MACE-MPA-0 (machine-learned potential) run on TiCuAl (space group I4mm) finished: shear modulus (Hill average) = 65.80 GPa, Young's modulus (Hill average) = 168.6 GPa, elastic constant C11 = 178.0 GPa, elastic constant C12 = 96.26 GPa, elastic constant C13 = 102.8 GPa, elastic constant C33 = 199.6 GPa
r2SCAN, of the electrons alone, at long wavelengths run on RbCu2I3 (space group Cmcm) finished: birefringence = 0.023, refractive index = 2.032
PBEsol+DMFT at 600 K, paramagnetic run on Tl2CuO4 (space group Cmce), double counting: following, kelvin: 600 finished: paramagnet's gap by DMFT = 0.0 eV, paramagnet's largest lasting local moment along one axis by DMFT = 0.8 μB, largest instantaneous local moment along one axis by DMFT = 0.94 μB
r²SCAN run on HfNbCN (space group P3m1) finished: bulk modulus = 284 GPa
PBEsol run on GdScO3 (space group Pnma), (001) surface, 5.4 Å film finished: mean distance to the nearest neighbour = 2.061 Å, distance between the film's outermost nuclei = 4.292 Å, shortest distance between two atoms = 1.987 Å
r2SCAN+U run on MgV3O4 (space group R-3m) finished: density = 5.08 g/cm³, energy above competing phases = 24 meV/atom
r²SCAN run on Cs2AgCl4 (space group I4/mmm) finished: width of the clear window above the lowest plasmon = 0.19 eV, width of the hyperbolic range of photon energy = 0.92 eV, chroma C* = 24, lightness L* = 29, redness a* = 12, yellowness b* = -21
a learned potential, harmonic, on a structure that the potential relaxed and DFT didn't run on Ti2AlC MAX phase (space group P63/mmc) finished: lowest optical phonon at Γ (negative if imaginary) by a learned potential = 100 cm⁻¹, highest phonon at Γ without the LO shift by a learned potential = 661 cm⁻¹, lowest phonon among the waves that double the cell (negative if imaginary) by a learned potential = 64 cm⁻¹, most imaginary phonon (negative, or 0 if there is none) by a learned potential = 0 cm⁻¹, top of the phonon spectrum by a learned potential = 690 cm⁻¹, mean phonon frequency by a learned potential = 354 cm⁻¹
PBEsol run on Ti2CN (space group R3m), on the lattice of Hf2CN finished: resistivity from phonons at 300 K (in the basal plane) = 29.32 μΩ cm, resistivity from phonons at 300 K (along c) = 28.06 μΩ cm, electron-phonon coupling constant λ = 0.375, electrons' mean free path at 300 K = 5.151 nm
PBEsol run on NbMo (space group P4/nmm), 4 + 4 superlattice finished: density = 9.608 g/cm³, mean distance to the nearest neighbour = 2.752 Å, lattice constant a = 3.182 Å, lattice constant c = 12.90 Å, mean distance from Mo to its 8 nearest neighbours = 2.738 Å, mean distance from Nb to its 8 nearest neighbours = 2.799 Å
LDA run on ordered AlAs0.5P0.5 (space group P-4m2) finished: elastic Debye temperature = 450.2 K
r2SCAN+rVV10 run on TiGe2SiO8 (space group C2) finished: magnetic moment = 0.0 μB/atom
PBEsol run on InGa2PBi2 (space group I-4m2) finished: density of states within about 0.2 eV of the Fermi level = 0.158 states/eV per atom
r²SCAN run on TlCuBe2Te4 (space group I-42m) finished: formation energy = -0.3 eV/atom
PBE run on LaBeZrN3 (space group Cmcm) finished: volume = 13 Å³/atom
PBEsol run on hexagonal close-packed Y, at 4.5 GPa finished: density of states within about 0.2 eV of the Fermi level = 1.833 states/eV per atom, mean Fermi velocity = 2.725 10⁵ m/s, Drude plasma energy (mean over directions) = 4.619 eV, Drude plasma energy (in the basal plane) = 3.939 eV, Drude plasma energy (along c) = 5.744 eV, resistivity times mean free path, ρλ (mean over directions) = 8.629 10⁻¹⁶ Ω m²
r²SCAN run on B2 CoAl (space group Pm-3m), -1.5% biaxial strain in the (001) plane finished: density of states within about 0.2 eV of the Fermi level = 0.358 states/eV per atom, mean Fermi velocity = 2.915 10⁵ m/s, Drude plasma energy (mean over directions) = 3.852 eV, Drude plasma energy (in the basal plane) = 3.746 eV, Drude plasma energy (along c) = 4.057 eV, resistivity times mean free path, ρλ (mean over directions) = 18.91 10⁻¹⁶ Ω m²
r²SCAN run on Mn2Se2S (space group C2/m) finished: largest atomic moment = 4.19 μB, magnetisation = 0.92 T, size of the spin polarisation at Fermi level = 100 %, lead of parallel spins over the best other order = 20 meV per magnetic atom
r2SCAN+rVV10 run on La2H5 (space group P4/nmm) finished: spin polarisation of the current, negative for the minority spin = 0.0 %, root-mean-square Fermi velocity = 3.75 10⁵ m/s, lowest plasma frequency of any direction = 1.71 eV, resistivity times mean free path = 29.5 10⁻¹⁶ Ω m², resistivity times mean free path, along the best axis = 23.8 10⁻¹⁶ Ω m², resistivity times mean free path, along the worst axis = 57.0 10⁻¹⁶ Ω m²
r2SCAN+rVV10 run on BrCl (space group Aem2) finished: density = 3.41 g/cm³, cohesive energy = 1.51 eV/atom
PBEsol run on TiVCN (space group P3m1) finished: lowest optical phonon at the zone centre (negative if imaginary) = 196.7 cm⁻¹
r2SCAN+rVV10 run on Tl2Cu2HfSe4 (space group C2/m) finished: density = 8.29 g/cm³, energy above competing phases = 3 meV/atom, cohesive energy = 4.15 eV/atom
r²SCAN run on CuInSiS4 (space group I-4) finished: volume = 22 Å³/atom
r2SCAN+rVV10 run on RbCo2TeO6 (space group C2) finished: density = 4.67 g/cm³, cohesive energy = 4.44 eV/atom
PBEsol run on Sr4H4Br3Cl (space group I4mm) finished: volume = 20 Å³/atom
r2SCAN+rVV10 run on Cu3VO4 (space group I-42m) finished: volume = 11 Å³/atom
vdW-DF-cx run on BiSb (space group P4/mmm) finished: density = 8.73 g/cm³, states at Fermi level = 0.531 per eV per atom [observed: BiSb (R-3m): density 8.392 g/cm³ (284.15 K, specific gravity of Bi-Sb alloy)]
LDA run on stishovite (SiO2) (space group P42/mnm), -3.6% uniaxial strain along [110] finished: theoretical band gap = 5.6 eV [observed: unstrained SiO2 (P42/mnm): optical gap 8.75 eV (single crystal, 290 K, optical absorption threshold)]
PBE+U run on Y2FeGe4O12 (space group P-1) finished: magnetic moment = 0.2 μB/atom
PBEsol run on TaNbC (space group P3m1) finished: resistivity times mean free path, ρλ (mean over directions) = 27.09 10⁻¹⁶ Ω m², resistivity times mean free path, ρλ (in the basal plane) = 28.50 10⁻¹⁶ Ω m², resistivity times mean free path, ρλ (along c) = 24.64 10⁻¹⁶ Ω m², Poisson's ratio (Hill average) = 0.288, longitudinal speed of sound in a polycrystal = 6.041 km/s, transverse speed of sound in a polycrystal = 3.299 km/s
rev-vdW-DF2 run on MgSn2P2 (space group R-3m) finished: density = 4.71 g/cm³, energy above competing phases = 45 meV/atom, states at Fermi level = 0.24 per eV per atom
r²SCAN run on LiNi2Sn3 (space group P-6m2) finished: magnetic moment = 0.0 μB/atom